DFT results

ZrAl2 (space group P6/mmm)
functional: PET-OMat-S (machine-learned potential)
formation energy per atom: -0.44 eV/atom
lab value: ZrAl2 (P63/mmc): formation enthalpy = -147 kJ/mol (298.15 K, value recommended from a review of earlier thermodynamic measurements)

Li2PaAs2 (space group P-3m1)
functional: DFT (r2SCAN)
formation energy per atom: -1.02 eV/atom